Computed values

## rock-salt EuTe
r2SCAN meta-GGA results
magnetization M: 3.50 μB/atom

## GaAlNAs (R3m), (11$\bar{2}$0) face, slab thickness = 3.6 Å
PBE+D3 results
remark: doubtful: it includes the strain energy of another functional's geometry
surface formation energy: 0.39 J/m2

## B$_2$AsSb (R3m)
r2SCAN meta-GGA results
volume per atom: 16.0 Å3/atom

## Li2H (R-3m)
DFT (PBEsol) results
electron-phonon-coupling-weighted log-average phonon energy: 26.3 meV
intrinsic London penetration depth: 58 nm
coherence length ξ of the defect-free superconductor: 318 nm
spread of SC gap Δ(k) over the FS: 84 %
λ$_{ep}$⟨(ħω)²⟩: 1125 meV²

## ScInN$_2$ (R$\bar{3}$m)
r2SCAN meta-GGA results
directionally averaged hole effective mass (harmonic mean): 0.424 m_0
shear modulus (VRH average): 115.8 GPa
Young's modulus E in the Hill approximation: 291.1 GPa
elastic stiffness coefficient c$_{11}$: 395.1 GPa
elastic stiffness coefficient c$_{12}$: 114.5 GPa

## Sc2Fe3Ga (P63/mmc)
r2SCAN+rVV10 results
largest atom-resolved magnetic moment: 2.44 μ_B
magnetization: 0.00 T
magnitude of the spin polarisation of the Fermi-level density of states: 0.0 %
lowest energy among non-FM spin configurations, referenced to FM: -16 meV per magnetic atom

## fcc Au, +1.5% equibiaxial strain in (110)
r2SCAN meta-GGA results
volume per atom: 17.7 Å3/atom
lab value: unstrained Au (Fm-3m): volume 16.88 Å³/atom (293 K, diffraction)

## NaFeF4 (Cmc21)
r2SCAN meta-GGA results
density ρ: 3.21 g/cc
energy relative to competing phases: 6 meV per atom
cohesion energy: 4.31 eV atom⁻¹
lab value: NaFeF4 (NaNbO2F2 type, P21/c): density 3.28 g/cm³ (single crystal, measured density)

## NaCaSb (P$\bar{6}$2m)
r2SCAN+rVV10 results
remark: without LO-TO splitting
maximum zone-center phonon frequency (no LO-TO splitting): 228 1/cm

## Li$_2$Ir (P6/mmm)
r2SCAN meta-GGA results
line resistivity at 8 nm linewidth and 300 K (square cross-section, r2SCAN): 2.1 μΩ-cm

## MnVO$_3$(SO$_4$) (P2$_1$)
r2SCAN+rVV10 results
remark: the magnetic order is undecided
largest atom-resolved magnetic moment: 3.17 μ_B
magnetization: 0.00 T
lowest energy among non-FM spin configurations, referenced to FM: -1 meV per magnetic atom

## BaBOF$_3$ (Ama2)
r2SCAN meta-GGA results
density ρ: 4.73 g/cc
energy relative to competing phases: 35 meV per atom
cohesion energy: 5.82 eV atom⁻¹

## Al$_2$PAs (P3m1), +2.4% equibiaxial strain in (0001)
DFT (PBE) results
volume per atom: 23.0 Å3/atom

## GeSi$_2$ (Imm2), pressure: 0.5 GPa
DFT-LDA results
remark: without LO-TO splitting
maximum zone-center phonon frequency (no LO-TO splitting): 493 1/cm

## Sr2InAl3 (P63/mmc)
DFT (PBE) results
density ρ: 4.05 g/cc
energy relative to competing phases: 51 meV per atom
cohesion energy: 2.90 eV atom⁻¹
DOS at the Fermi level: 0.57 per eV per atom

## Li$_2$ZnCl$_4$ (I$\bar{4}$2m)
r2SCAN meta-GGA results
self-trapping energy for holes: 0.92 eV
energy of the self-trapped hole level above the valence band maximum: 2.64 eV

## LuInGa$_2$O$_6$ (P$\bar{3}$m1)
HSE06 hybrid DFT results
calculated E$_g$: 3.53 eV

## MnWN$_2$ (Pbcm)
r2SCAN meta-GGA results
density ρ: 10.91 g/cc
cohesion energy: 5.82 eV atom⁻¹

## h-YInO$_3$
HSE06 hybrid DFT results
calculated E$_g$: 3.57 eV
lab value: band gap 3.8 eV (powder, diffuse reflectance edge)

## sphalerite (ZnS), +3% equibiaxial strain in (001)
DFT-LDA results
calculated lowest direct bandgap: 1.878 eV
lab value: unstrained ZnS (zincblende, F-43m): band gap 3.8 eV (direct)

## Be$_2$PdS$_3$ (P$\bar{4}$m2)
HSE06 hybrid DFT results
magnetization M: 0.00 μB/atom

## anti-NiAs-type NbN, -2% equibiaxial strain in (0001)
DFT (PBE) results
remark: without LO-TO splitting
maximum zone-center phonon frequency (no LO-TO splitting): 654 1/cm

## InGaTe$_5$ (I$\bar{4}$)
r2SCAN+rVV10 results
volume per atom: 33.0 Å3/atom

## HfWRuC (P$\bar{6}$m2)
PET-MAD-S 1.6 (machine-learned potential) results
formation energy: -0.30 eV atom⁻¹